Calculated properties

1. AlMn$_{3}$Te$_{6}$ (Pm), T/K = 300: r2SCAN+rVV10 median free path (heat carriers) 22 nm, median speed (heat carriers) 1.4 km/s, median lifetime (heat carriers) 14 ps
2. Na$_{7}$O$_{6}$Pa (R3): r2SCAN meta-GGA hole mass (in the ab plane) 5.5 m_e, hole mass (along c) 3.5 m_e
3. Br$_{5}$ClCs$_{2}$Pb (I4mm): PET-OMAD-S+D3(BJ) (machine-learned potential) energy of formation -1.4 eV/atom
4. F$_{3}$Sb (P2$_{1}$2$_{1}$2$_{1}$): r2SCAN meta-GGA electron density of states mass 2.4 m_e, effective density of conduction states at 300 K 9.6e+19 per cm³, distance to the next conduction band 0.07 eV, hole mass 2.9 m_e, hole density of states mass 9.3 m_e, effective density of valence states at 300 K 7.1e+20 per cm³
5. BCT-OZn, +1.6% uniaxial deformation along [001]: GLLB-SC calculated band gap 2.4 eV; vs observed: unstrained OZn (P63mc): band gap = 3.37 eV (powder, 10 K, photoluminescence)
6. BaGa$_{2}$MgSi (Imm2): r2SCAN meta-GGA nearest neighbours (Ga–Si) 2.51 Å, nearest neighbours (Ga–Ga) 2.71 Å, nearest neighbours (Mg–Si) 2.72 Å, nearest neighbours (Ba–Si) 3.47 Å
7. La2PtBiSb (P3m1): r2SCAN+D4 net moment 0.0 μB/atom
8. InMnV$_{6}$ (Pm$\bar{3}$): r2SCAN meta-GGA plasma frequency 2.78 eV, rms Fermi velocity 2.67 ×10⁵ m/s, resistivity times mean free path 18.3 ×10⁻¹⁶ Ω m², spin polarisation of current -11 %
9. Fe$_{7}$O$_{12}$Zn$_{2}$ (I4$_{1}$/amd): HSE06 hybrid DFT calculated least direct gap 2.44 eV
10. FeO$_{6}$Ru$_{2}$ (P4$_{2}$/mnm): HSE06 hybrid DFT calculated least direct gap 0.42 eV
11. Ba2AgSi3 (Fddd), Ge on Si's site, site 32h at 0.11 0.3 0.88, in the growth that favours it most: r2SCAN with HSE06 band edges formation energy with Fermi level in mid gap 0.07 eV
12. Bi$_{2}$CaO$_{6}$Sn (R3): r2SCAN+SOC r2SCAN gap with the coupling 3.00 eV
13. CuScTe$_{2}$ (C2/m): r2SCAN+rVV10 elastic constant (C11) 88.4 GPa, elastic constant (C12) 39.3 GPa, elastic constant (C13) 28.9 GPa, elastic constant (C22) 98.8 GPa, elastic constant (C23) 26.3 GPa, elastic constant (C33) 78.8 GPa
14. Bi2W3O10(TeO3)2 (C2/c): r2SCAN meta-GGA (remark: without LO-TO splitting) top optical phonon 968 cm-1
15. CuPt$_{4}$ (I4/m), +1.6% equibiaxial strain in (001): r2SCAN meta-GGA volume 15 Å³/atom
16. LaAsO3 (R3m): r2SCAN shifted to the HSE06 gap onset of direct absorption at 1 per μm 5.50 eV, calculated onset above band gap 0.20 eV, onset of direct absorption at 10 per μm 5.56 eV, direct absorption at 589 nm 0.00 per μm, efficiency of an ideal solar cell 0.5 μm thick by direct absorption 0.0 %